Simulation summary

LuH2I (R-3m) by optB88-vdW => calculated min. direct gap 1.900 eV
2H-WSe2 (P63/mmc), Cl on Se's site next to interstitial H by HSE06 => net magnetic moment of the defect with charge +2 0 μB, net magnetic moment of the defect with charge +1 1 μB, net magnetic moment of the defect with charge 0 0 μB, net magnetic moment of the defect with charge -1 1 μB
V2In2O7 (Cm) by r2SCAN+U => total magnetic moment per atom 0.18 μB/atom
MoSn3F9 (Cc) by r2SCAN+U => K/G 1.66, longitudinal sound velocity 2.55 km/s, shear sound velocity 1.47 km/s, average sound velocity 1.64 km/s, Debye temperature T_D 180 K, κ_ph,min 0.42 W m⁻¹ K⁻¹
Y2HoCs3S6 (C2/m) by r2SCAN+rVV10 => nearest-neighbour Ho–S distance 2.75 Å, nearest-neighbour Y–S distance 2.77 Å, nearest-neighbour Cs–S distance 3.45 Å
CrSr3SbO7 (I4mm) by r2SCAN+U => unsigned quadrupole coupling constant (QCC) of Sb 235 MHz, maximum antimony nuclear quadrupole resonance (NQR) frequency 70.6 MHz
Al2CuPN4 (I-42m), temperature: 300, mass of: Cu, mass: 27.0 by Boltzmann equation in PET-MAD, on a structure that the potential relaxed and DFT didn't, with Cu's mass set to 27 => mean phonon thermal conductivity at 300 K from ML-potential Boltzmann transport with mass substitution on one element 48.57 W m⁻¹ K⁻¹, largest principal value of the MLIP-BTE lattice thermal conductivity tensor at 300 K after mass substitution on one element 60.21 W m⁻¹ K⁻¹, smallest principal value of the MLIP-based BTE lattice thermal conductivity tensor at 300 K with the mass of one element artificially altered 42.75 W m⁻¹ K⁻¹, ratio of maximum to minimum directional lattice thermal conductivity at 300 K from the Boltzmann transport equation with a machine learning potential and a modified atomic mass for one element 1.41, directionally averaged lattice thermal conductivity of the isotopically pure crystal at 300 K from the Boltzmann transport equation using a machine-learned interatomic potential, with a modified mass for one element 48.74 W m⁻¹ K⁻¹, MLIP-BTE average phonon linewidth normalized by frequency at 300 K with mass substitution on one element 0.98 %
TaLaBa2O6 (C2/m), Cs_{Ba}, 1 in 8 by HSE06 => calculated maximum bandgap in the neighbourhood of the Fermi energy 4.774 eV, calculated ε(lowest unoccupied) − ε(highest occupied) 0.000 eV, net spin magnetization integrated over the cell 1 μB, highest spin moment of any atom 0.158 μB
PtInTe (Pca21) by r²SCAN => mean Bader effective charge Q_B of Pt -0.82 e, mean Bader effective charge Q_B of In 0.76 e, mean Bader effective charge Q_B of Te 0.06 e
In2S3 (R-3c) by r²SCAN => unit cell dimension a 6.602 Å, unit-cell parameter c 17.74 Å [experiment: a = 6.561, c = 17.57 Å (diffraction)]
Fr2SbF8 (C2/m) by r²SCAN => principal EFG component V_zz at the Fr site -18.6 ×10²¹ V/m², η_Q(Fr) 0.40, principal EFG component V_zz at the Sb site -3.14 ×10²¹ V/m², η_Q(Sb) 0.26, unsigned quadrupole coupling constant (QCC) of Sb 41.2 MHz, maximum antimony nuclear quadrupole resonance (NQR) frequency 12.2 MHz
Cr4VNb (F-43m), 1 + 1 superlattice by r²SCAN => average volume per atom 13.0 Å³/atom
Ga2CaAs2 (R-3m), Te_{As} by DD-RSH-CAM => trap level E_t − E_v (+/0) 0.37 eV, trap depth E_c − E_t (+/0) 0.01 eV
Cs2N4O3 (Pmc21) by r2SCAN+rVV10 => mass density 3.66 g/cm^3, energy relative to competing phases 42 meV per atom, cohesive energy E_c 4.00 eV per atom
AuIrHf4 (P4/mmm) by PET-OMat-S (machine-learned potential) => bulk modulus B_0 147 GPa
AlMoTi (P63/mmc) by PBEsol => second-order elastic constant C33 395.5 GPa, second-order elastic constant C44 40.80 GPa, direction-averaged ω_p 4.180 eV, in-plane Drude plasma frequency 4.481 eV, free-carrier plasma energy in the c direction 3.501 eV, bulk resistivity × MFP, directional mean 12.83 10⁻¹⁶ Ω m²